Calculated properties

## La₃Mg₄Sn₄ (Immm)
r2SCAN meta-GGA results
density of electronic states at ε_F: 0.40 per eV per atom

## Rb₂ZnSb₂ (C2/m)
HSE06 hybrid DFT results
computed energy gap: 0.0 eV

## Tb3CuSiS7 (P63), at 300 K
r2SCAN meta-GGA results
cubic anharmonic force as a percentage of the harmonic force at classical thermal displacements: 16
four-phonon share of heat-carrying phonon scattering in per cent: 6
percentage contribution of tunneling to thermal conductivity: 9

## ScPt₂Au (I4/mmm)
r2SCAN meta-GGA results
absorption cross section per unit volume of a small sphere in water from 400 to 700 nm: 12 μm²/μm³
absorption cross section per unit volume of a small sphere in water from 700 to 1350 nm: 3.5 μm²/μm³

## calcium magnesium tungstate (P2₁/c), La substituting for Ca
r2SCAN with HSE06 band edges results
remark: further charges may be stable
ZPL (h⁺ capture at q = 0): 3.95 eV
E_rel (h⁺ capture at q = 0): 0.92 eV
avg. phonon energy (h⁺ capture at q = 0): 81 meV
lower-bound Huang-Rhys factor for capture of a hole by the defect with charge 0: 11.5
classical activation energy for non-radiative capture of a hole by the defect with charge 0: 2.48 eV
free-to-bound emission peak (radiative hole capture, initial q = 0): 3.03 eV

## TlUBr₄ (C2/c)
r2SCAN+U results
average volume per atom: 35 Å³/atom

## Cd₂P₆O₁₇ (P2₁/c), S substituting for O, 4e (0.45, 0.64, 0.58), under optimal growth conditions for forming this defect
r2SCAN with HSE06 band edges results
remark: By its imaginary polar vibration the perfect crystal would distort at 0 K, and these numbers are for the undistorted form
defect formation energy at mid-gap: 0.21 eV

## Ca₃Fe₂Mo₂O₁₂ (P1)
r2SCAN+U results
Bader volume averaged over Ca sites: 11.2 Å3
Bader volume averaged over Fe sites: 7.5 Å3
Bader volume averaged over Mo sites: 8.4 Å3
Bader volume averaged over O sites: 13.2 Å3

## W₃MoSe₆S₂ (P3m1)
r2SCAN and r2SCAN+rVV10 results
remark: signs depend on the cell's orientation
linear electrooptic coefficient r22 (ionic term): -0.02 pm/V
linear electrooptic coefficient r33 (ionic term): 0.00 pm/V
linear electrooptic coefficient r51 (ionic term): 0.00 pm/V
linear electrooptic coefficient r13 (ionic term): 0.00 pm/V

## SbS₂ (C2/m)
r2SCAN meta-GGA results
ε_∞ (r2SCAN): 10.68

## SnTiNb₂S₈ (Cm)
HSE12 results
density of states N(E) averaged over approximately E_F ± 0.4 eV: 0.238 states/eV per atom

## Cr₂Cu₅Ga₃ (P4/nmm)
r2SCAN meta-GGA results
total magnetic moment per atom: 0.0 μ_B/atom

## GeSiON₂ (Cm)
r2SCAN meta-GGA results
total magnetic moment per atom: 0.0 μ_B/atom

## VAl₂Cl₈ (C2/c)
r2SCAN+rVV10 results
largest local spin magnetic moment μ_spin: 2.605 Bohr magnetons

## SrCu₂₃O₂₄ (P1̄)
r2SCAN+U results
shear modulus G: 29 GPa
Young's modulus E: 79 GPa

## Ca4AsPO (I4mm), P vacancy
HSE06 hybrid DFT results
remark: further charges may be stable
(+3/+2) defect level above the top of the valence band: 0.26 eV
(+3/+2) defect level below the bottom of the conduction band: 1.77 eV
(+2/+1) defect level above the top of the valence band: 1.00 eV
(+2/+1) defect level below the bottom of the conduction band: 1.03 eV
(+1/0) defect level above the top of the valence band: 2.03 eV
(+1/0) defect level below the bottom of the conduction band: 0.00 eV

## MnTiSb₂O₈ (Cmmm), (010)-oriented surface, terminated by 2 O, with MnTiSb₂O₄ beneath, from the bulk band edges
HSE06 hybrid DFT results
conduction band minimum below the vacuum level: 5.3 eV

## Sr2Pt3AgAs4 (P-4m2)
r2SCAN meta-GGA results
colour parameter L*: 72
a* (CIELAB colour): 8
CIE b*: 13
CIELAB chroma C*: 15

## amorphous cobalt-iron-boron (73 at.% Co, 15 at.% Fe and 12 at.% B)
r2SCAN meta-GGA results
remark: a learned potential made the glass; this method failed its lab check
κ_L(300 K): 0.97 W/(m·K)

## Ru₄ZnAl₅ (P4/mmm)
r2SCAN meta-GGA results
imaginary part of the interband dielectric function at 3 eV: 11
imaginary part of the interband dielectric function at 5 eV: 8.5

## NaTl₂MoF₆ (Fm3̄m)
HSE06 hybrid DFT results
maximum absolute site-projected moment within Mo spheres: 1.73 Bohr magnetons

## InGa5As6 (P3m1)
PET-OMat-S+D3(BJ) (machine-learned potential) results
remark: without LO-TO splitting
highest Γ-point phonon frequency: 268 cm-1

## B2 iron monoaluminide
r2SCAN meta-GGA results
average volume per atom: 12 Å³/atom
measured: volume = 12.32 Å³/atom (diffraction)

## rock-salt lanthanum nitride (Fm3̄m)
r2SCAN meta-GGA results
formation energy relative to the convex hull: 12 meV per atom
cohesive energy (E_coh): 5.88 eV atom⁻¹
density ρ: 6.80 g cm⁻³
measured: cohesive energy = 1205 kJ/mol (heats of formation), density = 6.73 g/cm³